DFT results

r2SCAN+rVV10 run on Ca4As2O(001) on top of AgYTe2(001) finished: W_sep = 0.470 J m-2, minimum atom–atom distance between film and substrate = 3.08 Å, interfacial dipole energy = -0.786 eV
r2SCAN meta-GGA run on orthorhombic Ca2Zn3In in Fmmm, orthorhombic finished: density of states at the Fermi energy = 0.51 per eV per atom
r2SCAN and r2SCAN+rVV10 run on trigonal ordered Cd0.5Zn0.5Se in P3m1, trigonal (remark: signs depend on the cell's orientation) finished: Pockels tensor component r33 (electronic part) = -3.44 pm/V, Pockels tensor component r51 (electronic part) = 0.77 pm/V, Pockels tensor component r13 (electronic part) = 0.79 pm/V, Pockels tensor component r22 (electronic part) = 0.12 pm/V
r2SCAN+rVV10 run on orthorhombic ZnScInTe3 in Pnma, orthorhombic finished: 3d orbital population per Zn atom (occupied states) = 10, VBM-referenced center of mass of the occupied Zn 3d partial DOS = -7.58 eV, 3d orbital population per Sc atom (occupied states) = 1.7, VBM-referenced center of mass of the occupied Sc 3d partial DOS = -2.43 eV, 5s orbital population per In atom (occupied states) = 1.9, VBM-referenced center of mass of the occupied In 5s partial DOS = -3.59 eV
r2SCAN shifted to the HSE06 gap run on rhombohedral Gd6PuO12 in R-3, rhombohedral finished: energy at which direct absorption first reaches 1 per micrometre = 3.28 eV, calculated E_onset − E_g = 0.53 eV, energy at which direct absorption first reaches 10 per micrometre = 4.17 eV, direct optical absorption coefficient α at λ = 589 nm = 0.00 per μm, maximum theoretical PV efficiency for a 0.5-micrometer-thick absorber (direct absorption only) = 2.4 %
HSE06 hybrid DFT run on Mn2CrCGe in I4/mcm, (100) surface, 7.8 Å film finished: DOS within ~0.2 eV of E_F = 0.261 states/eV per atom, spin polarisation in the vicinity of the Fermi level = 15.94 %, largest local spin magnetic moment μ_spin = 3.266 μ_B
r2SCAN+rVV10 run on C5H4ClN3O2 in Pnma finished: m_e* along a = 3.3 mₑ, c-axis electron effective mass = 6.7 mₑ, electron effective mass along b = 10 mₑ
r2SCAN meta-GGA run on tetragonal Ba2AgSbO6 in I4/m, tetragonal, temperature: 300 K finished: 50% quantile of the κ_L-weighted phonon frequency distribution = 57 cm-1, 90% quantile of the κ_L-weighted phonon frequency distribution = 181 cm-1
PET-OMAD-S (machine-learned potential) run on tetragonal Mg2ScPd3 in P4/mmm, tetragonal, uniaxial strain ∥ [110]: -1.5% (remark: without LO-TO splitting) finished: highest optical phonon frequency at Γ = 291 cm-1
HSE12+SOC run on AgAuCu2In8 in I4/mmm finished: calculated energy band gap = 0.00 eV
HSE06 hybrid DFT run on inverse spinel nickel gallium oxide in P4122, tetragonal finished: calculated energy band gap = 3.62 eV [expt.: NiGa2O4 (alloy, Fd-3m): band gap 3.8 eV (film, spectroscopic ellipsometry)]
r2SCAN meta-GGA run on monoclinic In2Ti2O7 in C2/m, monoclinic finished: strongest IR peak position = 629 cm-1, integrated IR intensity (strongest peak) = 2860 km/mol, total IR intensity = 13421 km/mol, maximum polar-mode LO frequency ω_LO = 979 cm-1
r2SCAN+rVV10 run on Cs2PbNp3S8 in R3m finished: principal component of the electric field gradient at the lead site = -6.70 ×10²¹ V/m², η_Q(Pb) = 0.02
r2SCAN meta-GGA run on tetragonal LaPd2ZnGa in I-4m2, tetragonal finished: lightness (L*) = 79, a* (CIELAB colour) = 6, b* value = 8, CIELAB chroma C* = 10
r2SCAN+rVV10 run on Fm-3m AcH2(110) on P-3m1 HfTe2(0001) finished: W_sep = 1.05 J m-2, minimum atom–atom distance between film and substrate = 3.20 Å, Φ(AcH2) − Φ(HfTe2) = -3.17 eV
HSE06 hybrid DFT run on monoclinic BaSr2MnBr8 in P2/m, monoclinic finished: highest Mn on-site moment magnitude within atom-centered spheres = 4.58 μ_B
r2SCAN with spin–orbit coupling run on tetragonal Ba2ScHO3 in P4/nmm, tetragonal finished: bandgap (r2SCAN, SOC included) = 3.98 eV
r2SCAN meta-GGA run on triclinic BaAl2(P2O7)2 in P-1, triclinic finished: rms displacement of Ba along the a axis at 298 K = 0.123 Å, b-axis RMS displacement of Ba at 298 K = 0.080 Å, r.m.s. amplitude of thermal vibration of Ba along the c-axis at T = 298 K = 0.135 Å, rms displacement of Al along the a axis at 298 K = 0.064 Å, b-axis RMS displacement of Al at 298 K = 0.062 Å, r.m.s. amplitude of thermal vibration of Al along the c-axis at T = 298 K = 0.067 Å
PET-MAD-S 1.6 (machine-learned potential) run on tetragonal YAu2Si2 in I4/mmm, tetragonal, +6.75% shear, axes [110] and [001] finished: E_strain = 10.04 meV/atom, stress in shear = 2.700 GPa
r2SCAN meta-GGA run on hexagonal La2Pt3Sn in P63/mmc, hexagonal finished: density of states at the Fermi energy = 0.78 per eV per atom
r2SCAN+U run on tetragonal Tl4FeF6 in P4/mnc, tetragonal finished: E_form = -2.03 eV/atom
r2SCAN meta-GGA run on Li4CeY3Se8 in R-3m finished: cell volume per atom = 23.8 Å³ per atom
r2SCAN meta-GGA run on Sc4RhAu2Zn in R-3m finished: lightness (L*) = 70, a* (CIELAB colour) = 7, b* value = 7, CIELAB chroma C* = 10
r2SCAN-L run on orthorhombic SnH3Br in Cmc21, orthorhombic finished: hole eff. mass (directional harmonic avg.) = 1.482 mₑ